cubic InAs (F-43m): calculated and measured properties

Young's modulus: measured: 74 GPa; 76 GPa (polycrystal) | calculated: r2SCAN 74 GPa; MS2 70.6 GPa; PBE 64.49 GPa; LDA 72.85 GPa; HSE06 76.4 GPa; revPBE+D3 65.6 GPa; BEEF-vdW 61.7 GPa; B3LYP 72.2 GPa; SCAN 68.11 GPa; BLYP 59.5 GPa; AM05 70 GPa; PBE0 78.6 GPa; PBEsol 68.68 GPa; PET-MAD-S 1.6 (machine-learned potential) 61.63 GPa
Lattice thermal conductivity at 300 K: measured: 0.27 W/(cm K), or 27 W/(m K) (thermal conductivity, cubic, 300 K); 0.26 W/(cm K), or 26 W/(m K) (thermal conductivity, zincblende); 0.28 W/(cm K), or 28 W/(m K) (thermal conductivity) | calculated: r2SCAN+rVV10 27 W/(m K); Boltzmann equation in the hybrid HSE06, by the Boltzmann equation in HSE06 27.98 W/(m K); Boltzmann equation in r2SCAN+rVV10 26.81 W/(m K)
Cohesive energy: measured: 549 kJ/mol, or 2.85 eV per atom (zinc blende) | calculated: the RPA on formation and cohesion (on r2SCAN's orbitals) 2.95 eV/atom; r2SCAN+rVV10 3.21 eV/atom; AFQMC on cohesion (with the RPA's size correction) 3.11 eV/atom; r2SCAN 3.02 eV/atom; AFQMC, on the r2SCAN+rVV10 structure 3.1 eV/atom; PBE 2.88 eV/atom
Poisson's ratio: measured: 0.28 (polycrystal) | calculated: r2SCAN+D4 0.29; vdW-DF-cx 0.298; PBE 0.278; rVV10 0.29; optB86b-vdW 0.293; r2SCAN0 0.283; SCAN 0.287; RPBE 0.263; PBEsol 0.296; LDA 0.297; PBE0 0.28; r2SCAN 0.285; PET-OMat-S (machine-learned potential) 0.274; GFN1-xTB (tight binding) 0.378
Electron mass: measured: 0.022 m_e (cubic); 0.023 m_e (zincblende, 300 K); 0.024 m_e (zincblende); 0.026 m_e | calculated: HSE06 with spin-orbit coupling where it matters, over all directions 0.03 m_e; r2SCAN+rVV10 0.017 m_e
C44: measured: 39.59 GPa (zinc blende, 300 K); 39.6 GPa | calculated: LDA 37.9 GPa; HSEsol 41 GPa; rVV10 31.4 GPa; HSE06+D3 42.3 GPa; PET-MAD-S 1.6 (machine-learned potential) 32.46 GPa; revTPSS 33.46 GPa; PBE0 40.1 GPa; MACE-MPA-0 (machine-learned potential) 30.26 GPa; PBE 33.49 GPa; GFN1-xTB (tight binding) 18.55 GPa; PBEsol 35.36 GPa; LAK 37.4 GPa; RPBE 32.1 GPa; r2SCAN 38.2 GPa